Simulation summary

Crystal & Symmetry & Case & Functional & Volume per atom [A^3/atom] & experiment \\
\hline
manganese palladium arsenide MnPdAs & P4/nmm & - & DFT (PBE) & 16.3 & - \\
lanthanum bismuth sulfide LaBiS$_3$ & P2$_1$/m & - & DFT (r2SCAN) & 26.4 & - \\
neodymium nickel antimonide NdNiSb & P6$_3$/mmc & - & DFT (PBE) & 22.9 & - \\
hexagonal La2O2S & P-3m1 & +4.5% biaxial strain in the (0001) plane & DFT (PBEsol) & 20.1 & unstrained La2O2S (P-3m1): volume = 19.70 Å³/atom (diffraction) \\
wurtzite BP & - & - & DFT (PBEsol) & 11.5 & BP (F-43m): volume = 11.77 Å³/atom (diffraction) \\
BC$_2$N & R3m & - & hybrid DFT (HSE06) & 5.8 & - \\
Co2Mn3F10 & C2/m & - & r2SCAN+U & 12.5 & - \\
AlB2-type ZrB$_2$ & - & - & DFT (PBEsol) & 10.1 & volume = 10.18 Å³/atom (diffraction) \\